DFT results

With r2SCAN meta-GGA, we obtain for Gd₄Si₃S₁₂ (P2₁/c) a volume of 23.5 Å³ per atom. Experimentally, it has a volume of 22.93 Å³/atom (diffraction).
With HSE06 hybrid DFT, we obtain for Ni3P2 (P-4m2) a volume of 11.9 Å³ per atom.
Calculations on K₂RhF₈ (C2/m) with r2SCAN meta-GGA yield an energy above hull of 31 meV/atom, a cohesive energy of 3.32 eV/atom and a density of 2.83 g/cm³.
Calculations on Ba₃Ga₂Sn₂ (Immm) with r2SCAN meta-GGA yield a plasma frequency of 2.06 eV, a rms Fermi velocity of 4.30 ×10⁵ m/s, a resistivity times mean free path of 51.1 ×10⁻¹⁶ Ω m², a lowest plasma frequency of 0.83 eV, a highest plasma frequency of 2.72 eV and a resistivity times mean free path along best axis of 30.2 ×10⁻¹⁶ Ω m².
Calculations on K3MnCr2S6 (C2/m) with HSE06 hybrid DFT yield a computed least direct gap of 0.82 eV.
Calculations on NbSn2 (Fddd) with r2SCAN meta-GGA yield a highest phonon frequency of 239 cm-1, a mean phonon frequency of 130 cm-1, a Debye temperature of the mean phonon frequency of 249 K, a widest phonon gap of 0 cm-1, a zero point energy of 24.2 meV/atom and an isochoric specific heat at 298 K of 0.218 J/(g K).
With r2SCAN+U, we obtain for Sr₃Cr₂O₆ (I4/mmm) (remark: without LO-TO splitting) a top optical phonon of 685 cm⁻¹.
With r2SCAN+U, we obtain for NaSr₂CrF₈ (P2₁/c) an electron density of states mass of 8.7 m_e, an effective density of conduction states at 300 K of 6.5e+20 per cm³, a distance to the next conduction band of its spin of 0.00 eV, a distance to the conduction bottom of the other spin of 0.86 eV, a hole density of states mass of 20 m_e and an effective density of valence states at 300 K of 2.3e+21 per cm³.